Simulation summary

| Formula | Symmetry | Case | Theory | Remark | Result | measured |
|---|---|---|---|---|---|---|
| Sc2InN | Cmcm | - | r2SCAN meta-GGA | - | scandium 3d density of states at the Fermi energy per eV per scandium atom 0.52; indium 5s density of states at the Fermi energy per eV per indium atom 0.018; indium 5p density of states at the Fermi energy per eV per indium atom 0.18; nitrogen 2p density of states at the Fermi energy per eV per nitrogen atom 0.037 | - |
| Bi2O2Se | I4/mmm | -2.4% uniaxial strain along [100], other dimensions held | HLE17 | - | harmonic average of the effective mass of holes over crystal directions 0.547 m_0 | unstrained Bi2O2Se (I4/mmm): hole mass = 2.41 m_e (single crystal, longitudinal, ARPES) |
| Cs2K2HgSb2 | R-3m | - | r2SCAN+rVV10 | - | energy above the ground-state hull 17 meV/atom; cohesive energy (E_coh) 1.94 eV per atom; D_calc 3.83 g cm⁻³; heat of formation with spin-orbit effects included -0.564 eV per atom | - |
| MnCo2GaC | P4/mmm | - | r2SCAN meta-GGA | - | DOS at the Fermi level 0.41 per eV per atom | - |
| SmI3·9H2O | Pmmn | - | the Bethe-Salpeter equation (on r2SCAN's bands) | - | Bethe-Salpeter binding energy Eb of the first singlet exciton 0.867 eV; energy of the first non-dark singlet exciton relative to the lowest singlet 38 meV; splitting between the lowest singlet and the lowest bright exciton 38 meV | - |
| YCuHfS4 | Imma | - | HSE06 hybrid DFT | - | optical dielectric constant 7.09; index of refraction (n) 2.66; birefringence δ 0.099; sub-gap reflectivity R 0.206; electronic polarizability 24.1 Å³ per formula unit | - |
| Sr2Al2O5 | Ima2 | - | r2SCAN+rVV10 | - | shear modulus 65 GPa; Young's modulus of elasticity 169 GPa | - |
| FeNi2 | P-3m1 | - | DFT-LDA | - | calculated electronic band gap 0.0 eV | - |
| RbTlHgBr4 | P2_1/m | - | r2SCAN+rVV10 | - | me* along b 0.85 m_0; electron effective mass at 13° from the c axis 1.3 m_0; CB effective mass me* at 13° from the a* direction 2.9 m_0 | - |
| Ni2FeTaO6 | R3 | - | r2SCAN+U | - | basal-plane hole effective mass 4.0 m_0; c-axis hole effective mass 40 m_0 | - |
| Mg6Rh5Ga | Immm | - | r2SCAN meta-GGA | - | zz component of the Ga electric-field-gradient tensor in its principal axis system 5.51 ×10²¹ V/m²; η of the EFG at Ga 0.49; Ga quadrupolar coupling magnitude 22.8 MHz; Ga NQR frequency ν_NQR (highest line) 11.8 MHz | - |
| TlAuI2 | C2/m | uniaxially strained by +0.5% along [001] | DFT (PBEsol) | - | lowest Γ-point phonon frequency excluding acoustic modes (imaginary reported as negative) 27.89 1/cm; average electronic part of the relative permittivity 6.493; mean long-wavelength refractive index 2.548 | - |
| K4Ru2OF10 | I4/mmm | - | r2SCAN shifted to the HSE06 gap | - | calculated blueshift of the absorption onset from the bandgap 0.52 eV; direct absorption onset at α = 10 μm⁻¹ 2.50 eV; direct optical absorption coefficient α at λ = 589 nm 0.29 per μm | - |
| V(AsO3)(O2) | Cc | (111)-oriented surface | r2SCAN meta-GGA | may be polar | γ_surf 0.1 J/m^2 | - |
| La8Rh3IrAu4 | R-3m | - | r2SCAN meta-GGA | - | imaginary part of the interband dielectric function at 3 eV 13; imaginary part of the interband dielectric function at 5 eV 6.9 | - |
| CdZn5Se3S3 | R3 | 2 + 2 superlattice | GLLB-SC | - | harmonic average of the effective mass of holes over crystal directions 0.398 m_0 | - |